{"formula": "monoclinic PdSe₂", "sg": "P2₁/c", "xc": "r2SCAN+rVV10", "remark": "without LO-TO splitting", "ω_max(Γ) [1/cm]": 263, "experiment": "PdSe2 (orthorhombic puckered pentagonal layered, Pbca): highest zone-centre phonon 271.5 cm⁻¹ (300 K, Raman)"}
{"formula": "cubic Ra₂NiPaO₆", "sg": "Fm3̄m", "xc": "r2SCAN+U", "V/N [Å³ per atom]": 15}
{"formula": "tetragonal GaAs", "sg": "P4₂/mnm", "case": "+1.2% (001) biaxial strain", "xc": "r2SCAN0", "calculated minimum direct band gap [eV]": 2.141, "experiment": "unstrained GaAs (zincblende, F-43m): band gap 1.43 eV"}
{"formula": "trigonal MgRuF₆", "sg": "P3̄1c", "xc": "DFT (r2SCAN)", "E above hull [meV atom⁻¹]": 9, "cohesive energy per atom [eV atom⁻¹]": 4.34, "calculated density [g/cm³]": 4.10}